antifluorite lithium selenide
functional: vdW-DF3-opt2
calculated band gap: 2.91 eV

ZnAlSbSe (space group Pmm2)
functional: hybrid DFT (HSE06)
calculated band gap: 1.23 eV

hexagonal zinc telluride (space group P6₃mc), +2.4% axial strain along [0001] at fixed cross-section
functional: hybrid DFT (HSE06)
calculated band gap: 2.11 eV
experiment: ZnTe (P63mc): band gap 2.3 eV (nanostructure, micro-photoluminescence of single nanowires at room temperature)

rubidium tetrafluoroferrate(III) (space group C2/c)
functional: r2SCAN+U
calculated band gap: 3.58 eV

NbBO₄ (space group I4₁/a)
functional: DD-r2SCANH with spin-orbit coupling
calculated band gap: 4.28 eV

NbBaCsSe₄ (space group P2₁/m)
functional: DFT (PBE)
calculated band gap: 1.83 eV

V₄Cu₃S₈ (space group Cm)
functional: DFT (r2SCAN)
calculated band gap: 0.06 eV

wurtzite cadmium selenide (space group P6₃mc), P = 1 GPa
functional: hybrid DFT (HSE06)
calculated band gap: 1.36 eV
experiment: CdSe (hexagonal, P63mc) at ambient pressure: band gap 1.75 eV

ZrPtGe (space group F-43m), +2% biaxial strain in the (111) plane, other dimensions held
functional: PBE0@PBE
calculated band gap: 1.86 eV

potassium metatitanate (space group Cmc2₁)
functional: hybrid DFT (HSE06)
calculated band gap: 5.44 eV

AlGaIn₂N₄ (space group Aem2)
functional: DFT (r2SCAN)
calculated band gap: 1.31 eV

GaCaGeH (space group P3m1)
functional: DFT (PBEsol)
calculated band gap: 0.28 eV

HfSSe (space group P3m1), freestanding sheet, 4-layer
functional: PBE0@PBE
calculated band gap: 2.04 eV

bismuth pentafluoride (space group I4/m)
functional: GW (G₀W₀@HSE06)
calculated band gap: 6.41 eV

thallium perrhenate (space group Cmc2₁), ISPIN = 1
functional: DFT (r2SCAN)
calculated band gap: 3.74 eV

phosphorus oxynitride (space group Pca2₁)
functional: r2SCAN+D4
calculated band gap: 5.10 eV

ZnBa₂As₂ (space group Ibam)
functional: hybrid DFT (HSE06)
calculated band gap: 1.17 eV

TlLiCl₄ (space group P4̄2c)
functional: hybrid DFT (HSE06)
calculated band gap: 3.81 eV

Ba3LaCu8P15 (space group C2/c)
functional: DFT (r2SCAN)
calculated band gap: 0.17 eV

AuCsBr₂Cl (space group Cm)
functional: DFT (PBEsol)
calculated band gap: 0.29 eV

WB₂O₆ (space group P3̄)
functional: hybrid DFT (HSE06)
calculated band gap: 4.08 eV

CaZn2N2 (space group P-3m1)
functional: DD-r2SCANH with spin-orbit coupling
calculated band gap: 2.05 eV
experiment: band gap 1.98 eV (trigonal, isostructural to CaMg2N2, ceramic, 10 K, photoluminescence)

Hf₂PbO₅ (space group C2/m)
functional: hybrid DFT (HSE06)
calculated band gap: 3.57 eV

sodium azide (space group R3̄m)
functional: WC
calculated band gap: 4.03 eV